| Formula | Space group | Functional | Result | experiment |
|---|---|---|---|---|
| rhombohedral MoTeS | R3m | r2SCAN+rVV10 | shear modulus G 33.5 GPa; tensile modulus 82.6 GPa; Poisson's ratio 0.23; volumetric mass density 6.60 g/cm³; K 41.2 GPa; universal anisotropy index A^U 3.4 | - |
| hexagonal CaAg₃ | P6₃/mmc | r2SCAN meta-GGA | shear modulus G 10 GPa; tensile modulus 27 GPa | - |
| hexagonal TbCuIn | P6̄2m | r2SCAN meta-GGA | shear modulus G 43.7 GPa; tensile modulus 112 GPa; Poisson's ratio 0.28; volumetric mass density 8.92 g/cm³; K 83.7 GPa; universal anisotropy index A^U 1.6 | - |
| B20 NiSi | - | r2SCAN meta-GGA | shear modulus G 45.8 GPa; tensile modulus 128 GPa; Poisson's ratio 0.40; volumetric mass density 6.48 g/cm³; K 203 GPa; universal anisotropy index A^U 1.5 | bulk modulus 161 GPa (powder, diamond anvil cell XRD at room temperature); NiSi (B31 (MnP type), Pnma): density 5.86 g/cm³; NiSi (Pnma): Young's modulus 132 GPa (average in polycrystalline thin film) |
| tetragonal CrPd₆In | P4/mmm | r2SCAN meta-GGA | shear modulus G 49.0 GPa; tensile modulus 134 GPa; Poisson's ratio 0.36; volumetric mass density 10.9 g/cm³; K 163 GPa; universal anisotropy index A^U 1.8 | - |
| MnFeSi | P3m1 | r2SCAN meta-GGA | shear modulus G 147 GPa; tensile modulus 346 GPa; Poisson's ratio 0.18; volumetric mass density 7.21 g/cm³; K 178 GPa; universal anisotropy index A^U 0.23 | - |
| rhombohedral AuIrTe₂ | R3̄m | r2SCAN+rVV10 | shear modulus G 24.1 GPa; tensile modulus 66.4 GPa; Poisson's ratio 0.38; volumetric mass density 9.99 g/cm³; K 86.5 GPa; universal anisotropy index A^U 6.0 | - |
| rhombohedral ZrCuAl₂ | R3̄m | r2SCAN meta-GGA | shear modulus G 92.0 GPa; tensile modulus 223 GPa; Poisson's ratio 0.21; volumetric mass density 5.41 g/cm³; K 129 GPa; universal anisotropy index A^U 0.03 | - |
| triclinic Ti₂ON₂ | P1 | r2SCAN meta-GGA | shear modulus G 113 GPa; tensile modulus 292 GPa; Poisson's ratio 0.29; volumetric mass density 4.43 g/cm³; K 228 GPa; universal anisotropy index A^U 0.01 | - |
| Sr5V3O12F | P63/m | r2SCAN meta-GGA | shear modulus G 34.3 GPa; tensile modulus 89.4 GPa; Poisson's ratio 0.30; volumetric mass density 4.13 g/cm³; K 75.6 GPa; universal anisotropy index A^U 0.16 | Young's modulus 120 GPa (single crystal) |
| beta-RbNdMo₂O₈ | - | r2SCAN meta-GGA | shear modulus G 15.6 GPa; tensile modulus 40.2 GPa; Poisson's ratio 0.29; volumetric mass density 4.47 g/cm³; K 27.6 GPa; universal anisotropy index A^U 2.0 | - |
| cubic MgPt₇ | Fm3̄m | r2SCAN meta-GGA | shear modulus G 73.0 GPa; tensile modulus 199 GPa; Poisson's ratio 0.36; volumetric mass density 19 g/cm³; K 241 GPa; universal anisotropy index A^U 0.23 | - |
| monoclinic CaRuSi₂ | P2₁/m | r2SCAN meta-GGA | shear modulus G 57.5 GPa; tensile modulus 148 GPa; Poisson's ratio 0.29; volumetric mass density 4.54 g/cm³; K 116 GPa; universal anisotropy index A^U 0.32 | - |
| orthorhombic Sm₂HfN₃ | Immm | r2SCAN meta-GGA | shear modulus G 95 GPa; tensile modulus 237 GPa | - |
| triclinic Gd₂Zn(SO₄)₂(TeO₃)₂ | P1̄ | r2SCAN meta-GGA | shear modulus G 28.5 GPa; tensile modulus 71.6 GPa; Poisson's ratio 0.26; volumetric mass density 5.25 g/cm³; K 44.2 GPa; universal anisotropy index A^U 1.6 | - |
| tetragonal Hf₄N₃ | I4/mmm | r2SCAN meta-GGA | shear modulus G 102 GPa; tensile modulus 268 GPa; Poisson's ratio 0.31; volumetric mass density 13.6 g/cm³; K 237 GPa; universal anisotropy index A^U 0.89 | - |
| tetragonal Ru₃Ir₅ | I4̄m2 | r2SCAN meta-GGA | shear modulus G 245 GPa; tensile modulus 600 GPa; Poisson's ratio 0.23; volumetric mass density 18.8 g/cm³; K 364 GPa; universal anisotropy index A^U 0.24 | - |
| Sc2ZrTe4 | C2/m | r2SCAN+rVV10 | shear modulus G 33.1 GPa; tensile modulus 82.7 GPa; Poisson's ratio 0.25; volumetric mass density 5.82 g/cm³; K 54.5 GPa; universal anisotropy index A^U 0.54 | - |
| tetragonal Ti₂CrRh | P4/mmm | r2SCAN meta-GGA | shear modulus G 89 GPa; tensile modulus 228 GPa | - |
| tetragonal Ac₄BiTe₃ | I4/mmm | r2SCAN meta-GGA | shear modulus G 25 GPa; tensile modulus 64 GPa | - |
| fcc La | Fm3̄m | DFT (PBEsol) | shear modulus G 18 GPa; tensile modulus 43 GPa | La (P63/mmc): Young's modulus 39 GPa (298 K); La (α, P63/mmc): shear modulus 14.3 GPa (298 K) |
| trigonal Bi₂B₉S₉ | P3̄m1 | r2SCAN+rVV10 | shear modulus G 27 GPa; tensile modulus 66 GPa | - |
| rhombohedral TaBe₃ | R3̄m | r2SCAN meta-GGA | shear modulus G 151 GPa; tensile modulus 349 GPa | - |
| V2BC | Cmcm | r2SCAN meta-GGA | shear modulus G 194 GPa; tensile modulus 474 GPa | - |
| monoclinic Ta₄MoSe₁₀ | Cm | r2SCAN+rVV10 | shear modulus G 30.5 GPa; tensile modulus 75.6 GPa; Poisson's ratio 0.24; volumetric mass density 8.14 g/cm³; K 37.7 GPa; universal anisotropy index A^U 4.4 | - |
| Nb5RuPt4 | P4/mmm | r2SCAN meta-GGA | shear modulus G 100 GPa; tensile modulus 264 GPa; Poisson's ratio 0.32; volumetric mass density 13.9 g/cm³; K 244 GPa; universal anisotropy index A^U 1.0 | - |
| tetragonal La₃Ti₂O₄N₃ | I4̄m2 | r2SCAN meta-GGA | shear modulus G 96.3 GPa; tensile modulus 246 GPa; Poisson's ratio 0.28; volumetric mass density 6.42 g/cm³; K 185 GPa; universal anisotropy index A^U 0.07 | - |
| rhombohedral PbSnTe₂ | R3m | r2SCAN+rVV10 | shear modulus G 14.4 GPa; tensile modulus 37.2 GPa; Poisson's ratio 0.29; volumetric mass density 7.06 g/cm³; K 28.5 GPa; universal anisotropy index A^U 0.68 | - |
| trigonal Zn₃In₂S₆ | P3m1 | r2SCAN+rVV10 | shear modulus G 26 GPa; tensile modulus 68 GPa | - |
| orthorhombic Ba(ClO₃)₂ | Fdd2 | r2SCAN meta-GGA | shear modulus G 13.3 GPa; tensile modulus 35.0 GPa; Poisson's ratio 0.32; volumetric mass density 3.31 g/cm³; K 31.5 GPa; universal anisotropy index A^U 0.68 | - |
| Nb2O3 | C2/c | r2SCAN meta-GGA | shear modulus G 79 GPa; tensile modulus 213 GPa | - |
| triclinic Ti₄Ta₂Nb₂W | P1̄ | r2SCAN meta-GGA | shear modulus G 47.5 GPa; tensile modulus 129 GPa; Poisson's ratio 0.36; volumetric mass density 9.82 g/cm³; K 157 GPa; universal anisotropy index A^U 0.24 | - |